Computed values

compound; symmetry; case; functional; result; observed
orthorhombic bismuth dioxide; Pnna, orthorhombic; -; r²SCAN; bulk modulus 88 GPa; -
Sr2CaP2; Ibam; Li on Ca's site; r2SCAN+rVV10 with HSE06 band edges; "transition level above valence band (+1/-1) 0.44 eV; transition level below conduction band (+1/-1) 1.52 eV"; -
Ca6Te2S3Se; C2; -; PET-OMat-S (machine-learned potential); bulk modulus 47 GPa; -
C2H2N2S2; Pbca; at 4.5 GPa; HSE06+D3(BJ); volume 11.4 Å³/atom; C2H2N2S2 (Pbca) at ambient pressure: volume = 14.53 Å³/atom (296 K, diffraction)
beta-tungsten; -; -; PBEsol+SOC; phonon-limited resistivity at 300 K 28.0 μΩ cm; resistivity = 200 μΩ cm (β-W (A15), metastable phase stabilised by small amounts of oxygen)
vanadium aluminum carbide MAX phase; P63/mmc, hexagonal; -; GGA-PBEsol; phonon-limited resistivity at 300 K 16.2 μΩ cm; resistivity = 25 μΩ cm (300 K)
NbVCrFe; F-43m; -; r²SCAN; "site moments (Nb) -0.52 μB; site moments (V) -1.64 μB; site moments (Cr) 1.61 μB; site moments (Fe) 2.27 μB"; -
TlPt2S3; P-3m1; -; r2SCAN+rVV10; calculated band gap 0.87 eV; -
tetragonal AgInSnTe4; I-4, tetragonal; -; GW (G0W0@r2SCAN); calculated smallest direct gap 1.466 eV; -
orthorhombic Cs3Rb4Au5O2; Immm, orthorhombic; -; r²SCAN; "electrons per atom (filled shells, O 2p) 5.3; band centre from the valence band top (filled shells, O 2p) -1.82 eV"; -
tetragonal Mn2NiGaC; P4/mmm, tetragonal; -; r²SCAN; states at the Fermi level 0.42 per eV per atom; -
In4AlP4As; R3m; -1% biaxial strain in the (11-20) plane; r²SCAN; mean electron effective mass 0.09 m_e; -
monoclinic ScMo5; C2/m, monoclinic; (100)-oriented surface, 4.8 Å thin film; GGA-PBEsol; density of states within about 0.2 eV of the Fermi level 1.069 states/eV per atom; -
Bi4V2O11; P-1; -; r²SCAN; "electronic permittivity 5.56; ionic permittivity 36.9; refractive index 2.36; birefringence 0.057; reflectance below the gap 0.164; electronic polarisability 35.9 Å³ per formula unit"; "Bi2VO5.5 (alloy): refractive index = 2.42 (visible range, exact wavelength not stated; sol-gel film annealed at 650 C, spectroscopic ellipsometry)"
Li2SrCaCl6; R3; -; r2SCAN+rVV10 shifted to the HSE06 gap; "refractive index at long wavelengths 1.69; electronic permittivity 2.86; refractive index at 589 nm 1.71; birefringence at long wavelengths 0.011; birefringence at 589 nm 0.012; Abbe number 48"; -
Mg2TlIn; R-3m; -; r²SCAN; states at Fermi level with spin-orbit coupling 0.35 per eV per atom; -
CuHg2AlTe4; Pmn21; -3% uniaxial strain along [100]; PBEsol0; "reflectance at 589 nm 30.39 %; refractive index at 589 nm 3.444; extinction coefficient at 589 nm 0.204; refractive index at 193 nm 2.234; extinction coefficient at 193 nm 2.021"; -
monoclinic Sr2LaTaO6; P21/c, monoclinic; free carriers (electrons); HSE06+SOC; "Seebeck coefficient at 300 K (doping 1e+18 per cm³) -471 μV/K; Seebeck coefficient at 300 K (doping 1e+19 per cm³) -277 μV/K; Seebeck coefficient at 300 K (doping 1e+20 per cm³) -114 μV/K; Seebeck coefficient at 300 K (doping 1e+21 per cm³) -80 μV/K"; -
Fm-3m ScSe(100) on Fm-3m HoAs(100); -; -; r2SCAN+rVV10; "work of separation 0.683 J/m²; shortest distance across 2.80 Å; contact potential -0.960 eV"; -
monoclinic LiSrGaN2; C2/m, monoclinic; at a temperature of 600 K; r²SCAN; "lattice thermal conductivity 1.6 W/(m K); isotopically pure lattice thermal conductivity 1.6 W/(m K); lattice thermal conductivity in 100 nm grains 1.4 W/(m K); lattice thermal diffusivity 0.54 mm²/s; isochoric heat capacity 2.99 MJ/(m³ K); heat capacity weighted anharmonic linewidth percent of frequency 5.5"; -
RbMoBr3Cl3; Cm; -; r2SCAN+U+rVV10; calculated least direct gap 0.67 eV; -
orthorhombic Cu3Al; Immm, orthorhombic; -; r²SCAN; bulk modulus 151 GPa; -
Y2Pd3AlSi4; P-4m2; -; r²SCAN; "electrons per atom (filled shells, Si 3p) 2.9; band centre from the Fermi level (filled shells, Si 3p) -3.71 eV"; -
monoclinic Au3GaSb; P21/m, monoclinic; -; r²SCAN; "unscreened plasma energy of free electrons 5.36 eV; least unscreened plasma energy over polarisations 3.59 eV; lowest plasmon 11.49 eV; plasmonic quality −ε1/ε2 at 633 nm 0.37; sunlight absorbed by an opaque piece 32 %; daylight through a 10 nm film 24 %"; -